Calculated properties

Q: What does vdW-DF3-opt2, at 0 K, by one route give for Pb<sub>3</sub>GeBr<sub>8</sub> (R-3m, rhombohedral)?
A: The spontaneous electric polarisation (P<sub>s</sub>) is 0.0 μC cm⁻².

Task: estimate the DFT-PBE result for the Ca-Au-Bi compound Ca<sub>2</sub>AuBi (Fm-3m, cubic).
Answer: calculated band-gap energy 0.00 eV

Task: estimate the PBEsol on HSE06 bands + spin-orbit coupling result for zinc-blende BeSe (F-43m) (+2.4% uniaxial strain along [110]).
Answer: electron mobility averaged over all directions at 300 K 569.2 cm²/(V s), μ<sub>n</sub> (∥ stress, 300 K) 774.8 cm²/(V s), μ<sub>n</sub> (⊥ stress, avg., 300 K) 466.4 cm²/(V s), μ<sub>p</sub> at 300 K (isotropic average) 346.6 cm²/(V s), hole mobility along the stress direction at 300 K 203.2 cm²/(V s) and average μ<sub>h</sub> normal to the stress axis at 300 K 418.3 cm²/(V s)

Task: estimate the DFT-HSE06 result for Mo<sub>3</sub>S<sub>4</sub>Br<sub>4</sub> (R3m, rhombohedral).
Answer: calculated band-gap energy 2.22 eV

Task: estimate the SevenNet-0 (machine-learned potential) result for copper cadmium oxide (Cu<sub>2</sub>CdO<sub>4</sub>) (R3m, rhombohedral).
Answer: lowest zone-centre optic mode frequency (negative when imaginary) -118.8 1/cm

Q: What does DFT-r2SCAN give for tungsten molybdenum selenide (WMoSe<sub>4</sub>) (P-6m2, hexagonal)?
A: The net magnetic moment μ is 0.00 μB per atom.

Task: estimate the PBE+D3(BJ) result for a 2D sheet of hafnium zirconium selenide (HfZrSe<sub>4</sub>) (P2<sub>1</sub>/m, monoclinic) (layer count 1).
Answer: cleavage energy E<sub>cl</sub> 0.45 J m⁻²

Q: What does DFT-PBEsol give for rock-salt tin monoarsenide (under uniaxial strain of +1% in the [001] direction)?
A: The in-plane ρλ product is 9.329 10⁻¹⁶ Ω m², the ρ × λ parallel to the c axis is 9.177 10⁻¹⁶ Ω m², the energy relative to the unstrained structure is 1.065 meV atom⁻¹ and the uniaxial stress (+ tensile, − compressive) is 1.471 GPa.

Task: estimate the r2SCAN+U+rVV10 result for silver vanadium chloride (AgVCl<sub>3</sub>) (P6<sub>3</sub>/mmc, hexagonal).
Answer: average volume per atom 22.0 Å³ per atom

Q: What does DFT-HSE06 give for thallium indium gallium telluride (Tl<sub>2</sub>InGaTe<sub>4</sub>) (I-42m, tetragonal)?
A: The calculated min. direct gap is 1.12 eV.
As measured, Tl2InGaTe4 (alloy, I4/mcm) has a band gap of 0.88 eV (photocurrent spectrum).

Q: What does DFT-r2SCAN give for Li<sub>8</sub>O(AsO<sub>4</sub>)<sub>2</sub> (P-1, triclinic)?
A: The E<sub>f</sub> is -2.00 eV/atom.

Q: What does DFT-r2SCAN give for RbNi2S2 (I4/mmm)?
A: The crystal density is 4.64 g/cc, the signed distance to the hull of all other phases (positive above) is 55 meV atom⁻¹, the cohesive energy (E<sub>coh</sub>) is 3.93 eV/atom and the DOS at E<sub>F</sub> is 0.55 per eV per atom.

Q: What does DFT-r2SCAN give for magnesium niobium oxide (MgNb<sub>2</sub>O<sub>4</sub>) (Pm, monoclinic)?
A: The net magnetic moment μ is 0.00 μB per atom.

Task: estimate the r2SCANh result for copper(I) ferrite (Cc, monoclinic).
Answer: E<sub>f</sub> -1.24 eV/atom
In experiments on CuFeO2 (R-3m), the formation enthalpy is -127.3 kcal/mol (single crystal, 298 K).

Task: estimate the DFT-PBEsol result for scandium indium gallium nitride (ScIn<sub>2</sub>GaN<sub>4</sub>) (R-3m, rhombohedral).
Answer: lowest zone-centre optic mode frequency (negative when imaginary) 88.93 1/cm, directionally averaged lattice thermal conductivity κ<sub>L</sub> at 300 K 3.357 W m⁻¹ K⁻¹, lattice contribution to the thermal conductivity normal to the c axis at 300 K 3.708 W m⁻¹ K⁻¹, κ<sub>L</sub> along the c axis at 300 K 2.653 W m⁻¹ K⁻¹ and directionally averaged lattice thermal conductivity at 300 K without isotope scattering 3.359 W m⁻¹ K⁻¹

Task: estimate the DFT-r2SCAN result for the Yb-Pb compound YbPb<sub>2</sub> (Cmmm, orthorhombic).
Answer: net magnetic moment μ 0.00 μB per atom